Calculated properties

* NbSi<sub>3</sub>C<sub>4</sub> in R3m, No. 160: PBEsol+DMFT max. long-lived d moment (PM state) 0.145 Bohr magnetons, maximum instantaneous local moment of a d shell 1.631 Bohr magnetons, effective mass enhancement 1.077
* YCrFe<sub>11</sub> in Imm2, No. 44: r²SCAN with spin–orbit coupling μ<sub>orb</sub> of Cr (spins ∥ a) -0.023 Bohr magnetons
* NiAs-type chromium monoselenide: DFT-r2SCAN rms vibrational amplitude of chromium along a single axis at T = 298 K 0.101 Å, rms vibrational amplitude of selenium along a single axis at T = 298 K 0.096 Å
* La3YGe2C in Immm: DFT-r2SCAN Ge 4p electron count per atom (filled states) 3.2, normalized first moment of the occupied Ge 4p projected density of states about E<sub>F</sub> -1.46 eV, C 2p electron count per atom (filled states) 3.2, normalized first moment of the occupied C 2p projected density of states about E<sub>F</sub> -2.00 eV
* wittichenite BiCu<sub>3</sub>S<sub>3</sub>, Cu-site Cr, Wyckoff 4a (0.06, 0.17, 0.6), at the chemical potential limit that most favors the defect: r²SCAN with HSE06 band edges defect formation energy E^f for a mid-gap Fermi level 1.67 eV
* SrAlF5 in P21/c, interstitial F: r²SCAN with HSE06 band edges number of unpaired electrons (q = +1) 0.00, number of unpaired electrons (q = 0) 1, number of unpaired electrons (q = -1) 0.00
* Ca<sub>4</sub>Rh<sub>2</sub>NiPdZn<sub>2</sub> in Cm, No. 8: DFT-HSE06 volume per atom 20.4 Å3/atom
* ordered Cd<sub>0.8</sub>Hg<sub>0.2</sub>Te in Imm2, No. 44: DFT-r2SCAN calculated lowest direct bandgap 0.772 eV; vs measured: Cd0.8Hg0.2Te (alloy, F-43m): band gap = 1.05 eV (300 K, optical transmission)
* BaCaTa2O7 in Immm, electrons: HSE06 with spin–orbit coupling thermopower at 600 K for a doping level of 1e+18 cm⁻³ -579 uV/K, thermopower at 600 K for a doping level of 1e+19 cm⁻³ -382 uV/K, thermopower at 600 K for a doping level of 1e+20 cm⁻³ -192 uV/K, thermopower at 600 K for a doping level of 1e+21 cm⁻³ -45 uV/K
* Sc<sub>6</sub>NiPd<sub>5</sub> in Immm, No. 71: DFT-r2SCAN width of the photon-energy range with hyperbolic dispersion 0.00 eV, average interband contribution to Im(ε) in the 800–2500 nm range 10
* Ag<sub>5</sub>BiCl<sub>12</sub> in P-1, No. 2: r²SCAN+rVV10 avg. Bader vol. (Ag) 17.5 Å³, avg. Bader vol. (Bi) 19.9 Å³, avg. Bader vol. (Cl) 28.2 Å³
* Sn3Se4 in R-3m, (0001) surface: r²SCAN+rVV10 γ<sub>surf</sub> 0.17 J/m²
* Na2HgSnSe2S2 in C2: DFT-PBEsol (remark: doubtful) static dielectric constant κ 11.0
* Cu<sub>3</sub>(TeO<sub>3</sub>)<sub>2</sub>Br<sub>2</sub> in C2/m, No. 12, at a temperature of 300 K: r²SCAN+rVV10 frequency below which phonons contribute 50% of κ<sub>L</sub> 37 1/cm, frequency below which phonons contribute 90% of κ<sub>L</sub> 161 1/cm
* SrPd<sub>4</sub>Zn<sub>8</sub> in I4/mmm, No. 139: DFT-r2SCAN interband contribution to ε<sub>2</sub> at 0.5 eV 82, interband contribution to ε<sub>2</sub> at 0.75 eV 42, interband contribution to ε<sub>2</sub> at 1 eV 28, interband contribution to ε<sub>2</sub> at 1.25 eV 20, interband contribution to ε<sub>2</sub> at 1.5 eV 12, interband contribution to ε<sub>2</sub> at 2 eV 8.5
* Cs<sub>2</sub>TlPu<sub>3</sub>O<sub>12</sub> in C2/m, No. 12: r²SCAN+U Pu 6d electron count per atom (filled states) 1.6, band center ε_6d − E<sub>VBM</sub> of occupied Pu states -3.94 eV, Pu 5f electron count per atom (filled states) 4.8, band center ε_5f − E<sub>VBM</sub> of occupied Pu states -2.32 eV, O 2p electron count per atom (filled states) 4.5, band center ε_2p − E<sub>VBM</sub> of occupied O states -2.84 eV
* CaCu<sub>2</sub>Zn<sub>3</sub> in P6/mmm, No. 191: DFT-r2SCAN average net Bader charge per Ca atom 1.39 e, average net Bader charge per Cu atom -0.42 e, average net Bader charge per Zn atom -0.18 e
* BaIn<sub>2</sub> in Imma, No. 74: DFT-r2SCAN lowest optical-branch frequency at the BZ center (negative for an imaginary mode) 61.51 1/cm
* Fr2UTe3O12 in R-3m: DFT-HSE06 calculated energy band gap 0.00 eV
* PdAuO<sub>2</sub> in C2/m, No. 12: DFT-r2SCAN solar energy absorption of an opaque layer 61 %, daylight transmittance of a 10 nm film 43 %, width of the photon-energy range with hyperbolic dispersion 0.00 eV, average interband contribution to Im(ε) in the 800–2500 nm range 14
* MgHgSeS in R3m, No. 160: r²SCAN+rVV10 calculated smallest direct gap 0.75 eV, bandgap calculated with spin–orbit coupling (SOC) 0.66 eV
* I-42d CuInTe2(001) on I4/m Ba2CaWO6(110): r²SCAN+rVV10 interfacial work of separation 0.83 J/m², minimum interfacial distance 2.06 Å, interface dipole (ID) 3.78 eV
* LiScSn2O6 in R3, +2.4% uniaxial strain along [0001]: DFT (LDA) volume per atom 11.5 Å3/atom
* SrRh<sub>2</sub>Sn<sub>2</sub> in P4/nmm, No. 129: DFT-r2SCAN ⟨v_F²⟩^(1/2) 0.49 ×10⁶ m/s, logarithmic average phonon frequency ω<sub>log</sub> 9.5 meV, Allen–Dynes root-mean-square phonon frequency ω<sub>2</sub> 12 meV, Eliashberg function moment 2∫ω α²F(ω) dω 61 meV², energy below which phonons contribute 50% of the EPC constant λ 8.8 meV, highest phonon energy ħω_max 26 meV